{"compound": "cubic intermetallic WPt7", "space_group": "Fm-3m", "method": "HSE06", "cell volume per atom [Å3/atom]": 15}
{"compound": "tetragonal TaRb2SCl5", "space_group": "I4mm", "method": "r2SCAN+rVV10", "cell volume per atom [Å3/atom]": 27}
{"compound": "hexagonal ZnTe (zinc telluride)", "space_group": "P6422", "measured": "ZnTe (F-43m): volume 28.08 Å³/atom (diffraction)", "method": "PBEsol", "cell volume per atom [Å3/atom]": 25}
{"compound": "orthorhombic intermetallic BaLaIn6", "space_group": "Pmm2", "method": "r2SCAN", "cell volume per atom [Å3/atom]": 29}
{"compound": "NiTe2", "space_group": "R-3m", "measured": "NiTe2 (P-3m1): volume 22.94 Å³/atom (diffraction)", "method": "HSE06+D3(BJ)", "cell volume per atom [Å3/atom]": 24}
{"compound": "monoclinic Tl4TeSe4", "space_group": "C2/m", "method": "r2SCAN+rVV10", "cell volume per atom [Å3/atom]": 29}
{"compound": "trigonal NaRhTe2 (sodium rhodium telluride)", "space_group": "P-3m1", "method": "PBEsol", "cell volume per atom [Å3/atom]": 25}
{"compound": "orthorhombic Ca2Nb2O7 (calcium niobium oxide)", "space_group": "Cmc21", "measured": "Ca2Nb2O7 (Pna21): volume 12.73 Å³/atom (293 K, diffraction)", "method": "r2SCAN", "cell volume per atom [Å3/atom]": 13}
{"compound": "trigonal intermetallic Co2In3", "space_group": "P-3m1", "system": "spin polarisation off", "method": "r2SCAN", "cell volume per atom [Å3/atom]": 17}
{"compound": "triclinic Ca4MgZn(AsO4)4·4H2O", "space_group": "P-1", "method": "r2SCAN", "cell volume per atom [Å3/atom]": 10}
{"compound": "DyTaN2S", "space_group": "P3m1", "method": "r2SCAN", "cell volume per atom [Å3/atom]": 15}
{"compound": "Ga2Al2N3P", "space_group": "P3m1", "system": "-0.8% biaxial strain in the (0001) plane", "method": "rev-vdW-DF2", "cell volume per atom [Å3/atom]": 13}
{"compound": "chalcopyrite AlAgS2", "space_group": "I-42d", "system": "(001)-plane biaxial strain: -1.2%", "measured": "unstrained AlAgS2 (I-42d): volume 20.80 Å³/atom (diffraction)", "method": "PET-OMAD-S (machine-learned potential)", "cell volume per atom [Å3/atom]": 21}
{"compound": "monoclinic CuCd2InSe4 (copper cadmium indium selenide)", "space_group": "Cm", "system": "(010)-plane biaxial strain: +2%", "method": "r2SCAN+rVV10", "cell volume per atom [Å3/atom]": 27}
{"compound": "rhombohedral LiPaSe2 (lithium protactinium selenide)", "space_group": "R-3m", "method": "r2SCAN", "cell volume per atom [Å3/atom]": 23}
{"compound": "trigonal Cu2CoAlO4 (copper cobalt aluminum oxide)", "space_group": "P-3m1", "method": "PBEsol", "cell volume per atom [Å3/atom]": 10}
{"compound": "rhombohedral Ba4P2I", "space_group": "R-3m", "method": "r2SCAN+rVV10", "cell volume per atom [Å3/atom]": 45}
{"compound": "monoclinic TlAgHgTe2 (thallium silver mercury telluride)", "space_group": "C2/m", "method": "r2SCAN+rVV10", "cell volume per atom [Å3/atom]": 31}
{"compound": "NbPt", "space_group": "Pmma", "method": "r2SCAN", "cell volume per atom [Å3/atom]": 16}
{"compound": "tetragonal Ta9IrSb2 (tantalum iridium antimonide)", "space_group": "P-4m2", "method": "r2SCAN+rVV10", "cell volume per atom [Å3/atom]": 18}
{"compound": "trigonal Al6P5As", "space_group": "P3m1", "system": "P = 1 GPa", "method": "r2SCAN", "cell volume per atom [Å3/atom]": 21}
{"compound": "tetragonal intermetallic MnPt6Cu", "space_group": "P4/mmm", "method": "r2SCAN", "cell volume per atom [Å3/atom]": 15}
{"compound": "Sc6WO12", "space_group": "R-3", "measured": "volume 11.66 Å³/atom (diffraction)", "method": "PBEsol", "cell volume per atom [Å3/atom]": 11}
{"compound": "monoclinic Nb3Mo2C (niobium molybdenum carbide)", "space_group": "C2/m", "method": "r2SCAN", "cell volume per atom [Å3/atom]": 16}